Simulation summary

When CaHCl3 (P21/c) is calculated with r2SCAN+rVV10, the electron mass in a direction 6° away from the perpendicular to the b–c plane is 6.2 m0, the me* (6° from [001]) is 6.7 m0 and the electron effective mass along b is 7.4 m0. We ran r2SCAN+rVV10 with HSE06 band edges on the Sb_Ge defect in Ag2CdGeTe3Se (Cm, No. 8) and found that its ZPL energy for hole capture by the 0 charge state is 0.39 eV, its Franck–Condon shift for hole capture at charge 0 is 0.18 eV, its mean phonon energy Eph for capture of a hole by the 0 charge state is 15 meV, its lower-bound Huang-Rhys factor for capture of a hole by the defect with charge 0 is 11.5 and its ΔEb (classical, nonradiative hole capture, q = 0) is 0.06 eV. When LaAuZn2 (R3m, No. 160) is calculated with DFT (PBEsol), the average DOS within approximately ±0.2 eV of the Fermi level is 0.866 states/eV per atom, the ⟨vF⟩ is 3.696 10⁵ m/s, the Hill shear modulus is 21.09 GPa, the isotropic Young's modulus in the Voigt–Reuss–Hill (VRH) scheme is 57.91 GPa, the elastic modulus C11 is 123.0 GPa and the elastic modulus C12 is 61.30 GPa. When Cd4HgZnSe6 (P3m1, No. 156) is calculated with r2SCAN meta-GGA, the atomic volume is 28 Å^3/atom. We ran r2SCAN+rVV10 shifted to the HSE06 gap on C16H18O2 (C2/c, No. 15) and found that its refractive index at 589 nm at 34° to the c axis is 1.61, its n (E ∥ b, λ = 589 nm) is 1.75 and its 589 nm refractive index along an indicatrix axis inclined at 27° to a is 1.91. We ran r2SCAN meta-GGA on BaCr2As2 (I4/mmm, No. 139) and found that its pressure coefficient dω/dp of the highest optical phonon is 5.4 cm-1/GPa, its mode gamma of the highest-energy phonon is 1.18, its minimum phonon Gruneisen parameter with a low-frequency cutoff of 50 cm-1 is 0.9 and its B is 55 GPa. We ran r2SCAN meta-GGA on RuP4 (C2/c, No. 15) and found that its E above hull is 21 meV per atom, its cohesion energy is 4.48 eV atom⁻¹ and its ρ is 4.69 g/cm3. In experiments on RuP4 (r (CdP4 type), P21/c), the density is 4.86 g/cm³ (298 K, X-ray density). When Ga2Se3 (I41md, No. 109) (-1.2% equibiaxial strain in (001)) is calculated with r2SCAN meta-GGA, the minimum optical phonon frequency ω_min at the Γ point (imaginary modes negative) is 50.54 1/cm, the average high-frequency dielectric constant is 5.536, the directionally averaged long-wavelength refractive index is 2.353 and the ne − no is -0.058. When unstrained Ga2Se3 (F-43m) is measured, the refractive index is 2.7 (Wemple-DiDomenico fit to the index from reflectance below the gap). When unstrained Ga2Se3 (phase not stated) is measured, the electronic permittivity is 8.9. We ran r2SCAN meta-GGA on Cr2VS4 (C2/m, No. 12) and found that its Cr RMS displacement per axis at 0 K is 0.042 Å, its V RMS displacement per axis at 0 K is 0.043 Å and its S RMS displacement per axis at 0 K is 0.047 Å. We ran HSE06 + SOC on holes in Cu2InBSe4 (I-4) and found that its thermopower at 300 K for a doping level of 1e+18 cm⁻³ is 517 μV/K, its thermopower at 300 K for a doping level of 1e+19 cm⁻³ is 328 μV/K, its thermopower at 300 K for a doping level of 1e+20 cm⁻³ is 166 μV/K and its thermopower at 300 K for a doping level of 1e+21 cm⁻³ is 70 μV/K. We ran r2SCAN meta-GGA on MgHgS2 (P-4m2, No. 115) and found that its refractive index for light polarized perpendicular to the c axis is 2.400 and its refractive index for light polarized along the c axis is 2.323. We ran r2SCAN meta-GGA on a dilute solid solution of hafnium in Zr5SiSb3 (P63/mcm, No. 193) (remark: it replaces Zr) and found that its ΔH_sol at saturation is 0.05 eV and its volume change is -1.3 Å³ per solute atom. We ran r2SCAN+rVV10 on In2SnSe (I-42d, No. 122) (T = 300 K) and found that its a-axis phonon thermal conductivity κph is 4.0 W m-1 K-1, its lattice thermal conductivity along [010] is 4.0 W m-1 K-1 and its c-axis lattice thermal conductivity is 3.7 W m-1 K-1. When the (100) surface of Fe3Al (Fm-3m) (ending in 2 Fe over FeAl) is calculated with r2SCAN meta-GGA, the E_vac − EF is 4.0 eV. When amorphous aluminum magnesium silicon oxide (Mg/(Al+Mg+Si) = 0.31, Si/(Al+Mg+Si) = 0.08) is calculated with r2SCAN+rVV10 (remark: a learned potential made the glass), the mass density is 3.04 g/cm3. We ran r2SCAN meta-GGA on PbFCl-type BaClF (T = 300 K) and found that its wavenumber below which modes carry 50% of the heat in a polycrystal with 100 nm grains is 62 1/cm and its wavenumber below which modes carry 90% of the heat in a polycrystal with 100 nm grains is 157 1/cm. We ran r2SCAN+rVV10 on Cs4PbCl6 (R-3c, No. 167) and found that its 5p orbital population per Cs atom (occupied states) is 6.0, its Cs 5p-band center vs. VBM (occupied states) is -6.67 eV, its 6s orbital population per Pb atom (occupied states) is 1.9, its Pb 6s-band center vs. VBM (occupied states) is -5.77 eV, its 6p orbital population per Pb atom (occupied states) is 1.3 and its 3p orbital population per Cl atom (occupied states) is 5.7. When CaSiF6 (R-3, No. 148) is calculated with r2SCAN meta-GGA, the E above hull is 0.0 meV per atom, the cohesion energy is 5.27 eV atom⁻¹ and the ρ is 2.80 g/cm3. Measurements on CaSiF6 (tetragonal) find a density of 2.662 g/cm³. We ran r2SCAN+U on MnSnSbO6 (C2/c, No. 15) and found that its E above hull is 140 meV per atom, its ρ is 6.31 g/cm3 and its E_form (SOC) is -1.728 eV atom⁻¹. We ran HSE06 hybrid DFT on YCo2Ag (P4/mmm, No. 123) (remark: doubtful: it includes the strain energy of another functional's geometry) and found that its E_f is 0.1 eV atom⁻¹. We ran r2SCAN meta-GGA on Mg2Au3In (P4/mmm, No. 123) and found that its volume-specific absorption cross-section σ_abs/V of a small sphere in H₂O (400–700 nm) is 8.3 μm²/μm³ and its volume-specific absorption cross-section σ_abs/V of a small sphere in H₂O (700–1350 nm) is 1.8 μm²/μm³. When Sr2MgZn2 (Immm, No. 71) is calculated with r2SCAN meta-GGA, the bulk modulus B is 30 GPa. We ran r2SCAN meta-GGA on Mg2LaPt2 (I4/mmm) and found that its atomic volume is 21 Å^3/atom. We ran r2SCAN meta-GGA on Co3Sn2S2 (R-3m) and found that its atomic volume is 15 Å^3/atom. As measured, it has a volume of 15.54 Å³/atom (diffraction).